Simulation summary

According to r2SCAN, Pb at the Ca position (4-fold site) in Ca5HSn3 [Fmmm] (1 out of 20) has a lattice constant a of 11.39 angstrom, a length of lattice vector b of 11.40 angstrom, a cell length c of 15.24 angstrom, a mean dopant-site bond length (CN = 4) of 3.199 angstrom and a per-atom volume change ΔV/V0 of -0.617 %. At the r2SCAN level, CHfN2Nb3 [Imm2] shows a lattice constant a of 4.446 angstrom, a length of lattice vector b of 4.471 angstrom, a cell length c of 8.804 angstrom, a mass per unit volume of 9.435 g/cm^3 and an avg. NN distance rNN of 2.161 angstrom. According to r2SCAN, CoTa2 [I4/mcm] (-1.5% uniaxial deformation along [110]) has a lattice constant a of 6.067 angstrom, a cell length c of 4.980 angstrom, a mass per unit volume of 15.25 g/cm^3, an avg. NN distance rNN of 2.559 angstrom, a minimum first-shell coordination distance d_min of Co of 2.490 angstrom and a longest Co bond length in the first coordination shell of 2.611 angstrom. When unstrained CoTa2 (I4/mcm) is measured, a = 6.116, c = 4.969 Å (diffraction). At the PBEsol level, Cu at the Ir position (site 2 of 2) in IrPu2 [P31m] (1 out of 9) shows a lattice constant a of 7.442 angstrom, a cell length c of 4.148 angstrom, a mean dopant-site bond length (CN = 9) of 2.916 angstrom and a per-atom volume change ΔV/V0 of -0.252 %. At the r2SCAN level, PbTiO3 [P21/m] shows a lattice constant a of 6.201 angstrom, a length of lattice vector b of 3.842 angstrom, a cell length c of 6.678 angstrom, a mass per unit volume of 6.590 g/cm^3, an avg. NN distance rNN of 1.915 angstrom and a conventional unit cell angle β of 106.2 degrees. When PbTiO3 (P4mm) is measured, the density is 7.94 g/cm³. According to PBEsol, Al3Fe5 [Cmmm] (-1.5% uniaxial deformation along [001]) has a lattice constant a of 5.662 angstrom, a length of lattice vector b of 7.971 angstrom, a cell length c of 3.916 angstrom, a mass per unit volume of 6.768 g/cm^3, an avg. NN distance rNN of 2.406 angstrom and a minimum first-shell coordination distance d_min of Fe of 2.381 angstrom. At the r2SCAN level, GePt2SiTi2 [P-4m2] shows a lattice constant a of 4.177 angstrom, a cell length c of 5.915 angstrom, a mass per unit volume of 9.440 g/cm^3 and an avg. NN distance rNN of 2.551 angstrom. According to r2SCAN, Ga3Al5As6Sb2 [R3m] has a lattice constant a of 4.101 angstrom and a cell length c of 80.45 angstrom. At the HSE06 level, β-AsBiO4 shows a lattice constant a of 5.092 angstrom, a cell length c of 11.69 angstrom, a mass per unit volume of 7.628 g/cm^3 and an avg. NN distance rNN of 1.816 angstrom. Experiment gives it a = 5.08, c = 11.7 Å (tetragonal) and a density of 7.64 g/cm³ (tetrarooseveltite, scheelite type, from X-ray cell). At the r2SCAN level, AgAu2Sn [P4/mmm] shows a lattice constant a of 3.662 angstrom, a cell length c of 5.781 angstrom, a mass per unit volume of 13.29 g/cm^3 and an avg. NN distance rNN of 2.849 angstrom. At the HSE06 level, GaInPSb [Pmm2] (-1.5% uniaxial deformation along [100]) shows a lattice constant a of 4.163 angstrom, a length of lattice vector b of 4.253 angstrom, a cell length c of 12.15 angstrom, a mass per unit volume of 5.206 g/cm^3, an avg. NN distance rNN of 2.559 angstrom and a minimum first-shell coordination distance d_min of Sb of 2.626 angstrom. According to r2SCAN, MgAl2O4 spinel [Fd-3m] has a lattice constant a of 8.084 angstrom, a mass per unit volume of 3.577 g/cm^3, an avg. NN distance rNN of 1.921 angstrom, a minimum first-shell coordination distance d_min of Al of 1.918 angstrom and a longest Al bond length in the first coordination shell of 1.918 angstrom. Experimentally, it has a = 8.09 Å and a density of 3.583 g/cm³ (spinel, at STP). At the r2SCAN level, perovskite EuMnO3 shows a lattice constant a of 5.420 angstrom, a length of lattice vector b of 7.679 angstrom and a cell length c of 5.402 angstrom. Measurements on EuMnO3 (Pnma) find a = 5.866, b = 7.448, c = 5.34 Å (diffraction, on the paper's own axes). At the B3LYP level, fluorite-type Cl2Sr [Fm-3m] shows a lattice constant a of 7.091 angstrom. Experiment gives it a = 6.98 Å (C1 (fluorite or antifluorite type)). According to r2SCAN, Cu2ZnSnS4 [Ama2] has a lattice constant a of 7.682 angstrom, a length of lattice vector b of 7.719 angstrom, a cell length c of 10.79 angstrom, a mass per unit volume of 4.564 g/cm^3 and an avg. NN distance rNN of 2.303 angstrom. Experiment gives Cu2ZnSnS4 (I-4) a density of 4.404 g/cm³ (single crystal). At the r2SCAN level, Cu3Zr5 [P4/mmm] shows a lattice constant a of 3.210 angstrom, a cell length c of 14.59 angstrom, a mass per unit volume of 7.144 g/cm^3 and an avg. NN distance rNN of 2.843 angstrom.